DFT results

| Compound | Symmetry | System | Theory | Result | expt. |
|---|---|---|---|---|---|
| PS$_{2}$ | C2/m | on the lattice of AsS2 | GLLB-SC | calculated E$_{g}$ (direct) 2.169 eV | - |
| Ti$_{2}$NbSi | Cmcm | j: 0.0, double counting: fixed, bands: r2scan, kelvin: 600 | r²SCAN+DMFT at 600 K with J = 0 eV and a fixed double counting, paramagnetic | energy gap from paramagnetic DMFT 0.0 eV; m*/m$_{band}$ (DMFT) 1.13; DMFT-calculated electronic heat capacity coefficient per f.u. 6.6 mJ/(mol K²); largest long-lived local moment along one axis in paramagnetic DMFT 0.07 Bohr magnetons; largest instantaneous local magnetic moment along one axis from DMFT 1.595 Bohr magnetons | - |
| Nb$_{6}$VAu | Cmmm | - | r2SCAN | width of the hyperbolic frequency range 0.00 eV; average interband contribution to Im(ε) in the 800–2500 nm range 77 | - |
| LaZn2Ga5 | Immm | - | r2SCAN | lanthanum 5d density of states at the Fermi energy per eV per lanthanum atom 0.56; lanthanum 4f density of states at the Fermi energy per eV per lanthanum atom 0.14; zinc 3d density of states at the Fermi energy per eV per zinc atom 0.011; gallium 4s density of states at the Fermi energy per eV per gallium atom 0.095; gallium 4p density of states at the Fermi energy per eV per gallium atom 0.19 | - |
| SbCl$_{3}$ | Pnma | - | r²SCAN+rVV10 | principal component of the electric field gradient at the antimony site -24.7 ×10²¹ V/m²; EFG asymmetry (Sb) 0.23; Sb NQCC (absolute value) 324 MHz; highest NQR transition frequency for Sb 96.3 MHz | field gradient asymmetry 0.187 (for Sb, by Mössbauer spectroscopy) |
| EuCu$_{4}$P$_{3}$ | P4/mmm | - | r²SCAN+U | mean Eu spin magnetic moment including the spin polarization it induces 6.88 Bohr magnetons | - |
| SrIrF$_{5}$ | C2/c | - | r2SCAN | electron density-of-states effective mass 6.4 m₀; CB effective density of states at 300 K 4.1e+20 cm⁻³; energy separation between the two lowest conduction bands 1.36 eV; valence-band hole effective mass 4.8 m₀; valence band DOS mass 9.6 m₀; effective valence band density of states (300 K) 7.5e+20 cm⁻³ | - |
| HfZrS2Se2 | Cm | +1% uniaxial strain along [010] | r²SCAN+D3(BJ) | V/N 24.1 Å^3/atom | - |